Within rev-vdW-DF2, WTa2Se6 (space group P-6m2) is found to have a volume of 22.1 Å³ per atom.
As measured, Dy (P63/mmc) has a volume of 31.52 Å³/atom (diffraction). hcp Dy (space group P63/mmc) was studied in DFT (PBEsol), where its volume equals 30.0 Å³ per atom.
ZrAuGaAl (space group Pmmm) was studied in r2SCAN meta-GGA, where its volume equals 17.4 Å³ per atom.
Within r2SCAN meta-GGA, barium zinc fluoride (Ba4Zn6F19) (space group I23) is found to have a volume of 14.6 Å³ per atom.
Within PBEsol+D3(BJ), Cd5SeTe4 (space group Imm2) is found to have a volume of 32.3 Å³ per atom.
lithium tungsten oxide (Li7W5O16) (space group P1) was studied in r2SCAN+U, where its volume equals 10.5 Å³ per atom.
Mg2AuGaS4 (space group I-42m) was studied in DFT (PBEsol), where its volume equals 21.6 Å³ per atom.
sodium vanadium chloride (Na2VCl4) (space group Cmmm) was studied in r2SCAN+U, where its volume equals 23.9 Å³ per atom.
sodium magnesium nitride (Na4MgN) (space group P4/nmm) was studied in r2SCAN meta-GGA, where its volume equals 24.6 Å³ per atom.
strontium magnesium zinc germanide (SrMgZnGe2) (space group I-4m2) was studied in r2SCAN meta-GGA, where its volume equals 21.7 Å³ per atom.
Within r2SCAN meta-GGA, magnesium tin oxide (Mg2Sn3O8) (space group P63mc) is found to have a volume of 12.1 Å³ per atom.
Within r2SCAN meta-GGA, VIr2Zn (space group P4/mmm) (-2% biaxial strain in the (001) plane) is found to have a volume of 13.5 Å³ per atom.
Within r2SCAN+rVV10, barium magnesium selenide (BaMg2Se3) (space group Immm) is found to have a volume of 26.1 Å³ per atom.
Within r2SCAN meta-GGA, lutetium cobalt germanide (LuCo6Ge6) (space group P6/mmm) is found to have a volume of 13.1 Å³ per atom.
magnesium zinc phosphide (Mg2ZnP2) (space group P3m1) was studied in r2SCAN meta-GGA, where its volume equals 18.3 Å³ per atom.
MgCo8Al7 intermetallic (space group Pm-3m) was studied in r2SCAN meta-GGA, where its volume equals 11.4 Å³ per atom.
In6GaAs6Sb (space group R3m) was studied in DFT (PBEsol), where its volume equals 28.4 Å³ per atom.
Within mBEEF, Cs6OSe2 (space group P-3m1) (at 0.5 GPa) is found to have a volume of 39.5 Å³ per atom.
Within DFT (PBEsol), scandium indium gallium nitride (Sc2InGaN4) (space group C2/m) is found to have a volume of 11.1 Å³ per atom.
Within r2SCAN meta-GGA, Ca2PtIn8 intermetallic (space group P4/mmm) is found to have a volume of 24.4 Å³ per atom.
Within r2SCAN meta-GGA, CaIrAu intermetallic (space group Imma) is found to have a volume of 19.3 Å³ per atom.
AgCrSnSe4 (space group Imma) was studied in r2SCAN meta-GGA, where its volume equals 23.9 Å³ per atom.
Within r2SCAN+rVV10, C16H40Br6Mg4O5 (space group I-4) is found to have a volume of 11.0 Å³ per atom.
Within r2SCAN meta-GGA, Zr2Fe3Ni intermetallic (space group R-3m) is found to have a volume of 14.5 Å³ per atom.